PBE0 run on alpha-calcium difluoride, pair made of a substitutional oxygen impurity at the fluorine site and a substitutional yttrium impurity at the calcium site (remark: the host may rearrange around O_F–Y_Ca(-2)) finished: (0/2-) defect level above the top of the valence band = 9.75 eV
DFT (r2SCAN) run on monoclinic Au3CsSi (C2/m) finished: ε1 at 633 nm = 3.6, Im(ε) at 633 nm = 8.5
DFT (r2SCAN) run on tetragonal Mg2La3Ca (P4/mmm) finished: elastic stiffness C11 = 45.2 GPa, elastic stiffness C12 = 22.2 GPa, elastic stiffness C13 = 22.0 GPa, elastic stiffness C33 = 32.7 GPa, elastic stiffness C44 = 27.8 GPa, elastic stiffness C66 = 32.0 GPa
hybrid DFT (HSE06) run on rhombohedral ZnYPO (R-3m) finished: calculated energy band gap = 2.04 eV
hybrid DFT (HSE06) run on rhombohedral Pt12PdNi6 (R-3) finished: calculated energy band gap = 0.00 eV
DFT (r2SCAN) run on amorphous Fe66B24Si10 (remark: a learned potential made the glass) finished: mass density ρm = 6.86 g/cm³
r2SCAN+rVV10 run on cubic VTaTl6S8 (P-43m) finished: 3p-projected electron count per S site in the occupied bands = 4.5, barycentre of the filled part of the S 3p band referenced to the valence band edge Ev = -1.59 eV
DFT (r2SCAN) run on monoclinic Cu5RhNi2 (C2/m) finished: mean Bader atomic volume of nickel = 11.2 Å3, mean Bader atomic volume of rhodium = 15.0 Å3, mean Bader atomic volume of copper = 11.0 Å3
SevenNet-l3i5 (machine-learned potential) run on cubic CoOsV6 (Pm-3) finished: minimum optical phonon frequency ω_min at the Γ point (imaginary modes negative) = 105.6 cm⁻¹
r2SCAN+U run on monoclinic NpCs3F7 (Cm) finished: 2p-projected electron count per F site in the occupied bands = 5.6, barycentre of the filled part of the F 2p band referenced to the valence band edge Ev = -3.18 eV
HISS run on Cu (copper), +2% uniaxial strain along [110], other dimensions held finished: density of states within about 0.2 eV of the Fermi energy = 0.212 states/eV per atom, average band velocity magnitude at EF = 15.49 10⁵ m/s
r2SCAN+rVV10 run on tetragonal FrCmTe4 (P4/nbm) finished: max. atomic-sphere spin moment ms = 6.90 Bohr magnetons
r2SCAN+rVV10 run on orthorhombic IrCa2Ba (Cmcm) finished: principal EFG component Vzz at the Ba site = -3.44 ×10²¹ V/m², absolute value of the nuclear quadrupole coupling constant of barium = 19.6 MHz, highest-frequency Ba NQR line = 9.83 MHz, principal EFG component Vzz at the Ca site = 1.90 ×10²¹ V/m², asymmetry parameter of the electric field gradient at Ca = 0.16
DFT (r2SCAN) run on La3Co7Pd2 (R-3m) finished: 5d-projected electron count per La site in the occupied bands = 2.6, normalized first moment of the occupied La 5d projected density of states about EF = -2.51 eV, 4f-projected electron count per La site in the occupied bands = 0.2, normalized first moment of the occupied La 4f projected density of states about EF = -1.78 eV, 3d-projected electron count per Co site in the occupied bands = 7.7, normalized first moment of the occupied Co 3d projected density of states about EF = -2.22 eV
r2SCAN+rVV10 run on hexagonal MoP(10-10) grown on cubic AlAs(110) finished: shortest film–substrate distance = 2.34 Å, interface dipole potential step ΔV = 0.900 eV
optB88-vdW run on orthorhombic LuSi (lutetium monosilicide) (Cmcm) finished: volume = 20.0 Å³ per atom
DFT-PBEsol run on Ti3InN (Pmmm) finished: volume = 14.7 Å³ per atom
r2SCAN with HSE06 band edges run on hexagonal Sr3BO3P (P6_3/mmc), substitutional lithium impurity at the strontium site, site 4f at 1/3 2/3 0.6, in the growth that favours it most (remark: further charges may be stable) finished: formation energy (EF = Eg/2) = 0.66 eV
rev-vdW-DF2 run on Hf2MoSe3Te3 (P3m1) finished: heat of formation = -0.76 eV atom⁻¹
hybrid DFT (HSE06) run on tetragonal CdS (cadmium monosulfide) (P4_2/mnm), -1.2% uniaxial strain along [110] finished: calculated energy band gap = 2.01 eV [expt.: unstrained CdS (P63mc): band gap = 2.58 eV (at 1.3 K)]
r2SCAN+SOC run on Mg3SeS2 (Immm), holes finished: maximum power factor per unit relaxation time (PF/τ) at 300 K = 13 ×10¹⁰ W/(m K² s), maximum power factor per unit relaxation time (PF/τ) at 600 K = 29 ×10¹⁰ W/(m K² s), maximum power factor per unit relaxation time (PF/τ) at 900 K = 55 ×10¹⁰ W/(m K² s)
r2SCAN+rVV10 shifted to the HSE06 gap run on trigonal Bi2Na5K (P3m1) finished: refractive index in the long-wavelength limit = 3.18, ε_inf = 10.1, index of refraction at 589 nm = 3.89, Δn (long-wavelength limit) = 0.176, optical birefringence at 589 nm = 0.416, threshold energy for direct absorption of 1 per micrometer = 0.43 eV
r2SCAN+rVV10 run on monoclinic Bi2RhBa6 (P2_1/c) finished: cohesive energy Ec = 3.41 eV atom⁻¹, crystallographic density Dx = 5.56 g/cm³, formation enthalpy with spin-orbit coupling = -0.705 eV atom⁻¹
r2SCAN+rVV10 with HSE06 band edges run on rhombohedral Cd4Te3Se (R3m), vacant cadmium site, site 3a at 0 0 0.49, in the growth that favours it most finished: formation energy (charge -2, Fermi level at VBM) = 2.52 eV
r2SCAN+rVV10 run on Fr2LiAmI6 (Fm-3m) finished: average Bader charge of Fr = 0.85 e, average Bader charge of Li = 0.91 e, average Bader charge of Am = 1.70 e, average Bader charge of I = -0.72 e
r2SCAN+U run on NaV3O6 (P-1) finished: hole effective mass mh* at 2° from [100] = 2.8 m₀, effective hole mass along a direction 5 degrees from the crystallographic b axis = 19 m₀
r2SCAN+rVV10 run on trigonal Sc3SBr7 (P3m1) finished: exfoliation energy = 12.9 meV/Å^2, energy per atom required to isolate a layer from the bulk = 59 meV/atom, vacuum level difference between the two sides of the monolayer = 0.21 eV, layer height h from lowest to highest nucleus = 3.04 Å, single-layer strain on separation from the parent crystal = 0.0 %
hybrid DFT (HSE06) run on monoclinic RuCoTe4 (P2_1/c) finished: calculated energy band gap = 0.00 eV
r2SCAN+SOC run on CsLiSO4 (P21/c) finished: spin splitting of the valence band = 0.00 meV, linear-in-k valence-band spin-splitting parameter = 0.00 eV Å, spin splitting of the conduction band = 0.00 meV, SOC-induced spin-splitting parameter α (conduction band) = 0.00 eV Å
DFT (r2SCAN) run on Mg14ZrBi (P-6m2) finished: absolute value of the nuclear quadrupole coupling constant of bismuth = 102 MHz, highest-frequency Bi NQR line = 17.1 MHz
DFT-PBEsol run on tetragonal Al3Cu2Rh (P4/mmm), substitutional germanium impurity at the aluminum site (next to 6 Al, 4 Cu and 4 Rh), 1 in 12 finished: substitution energy E_sub = 1.34 eV
r2SCAN+rVV10 run on orthorhombic InSbO3 (Pnma) finished: volume = 13.3 Å³ per atom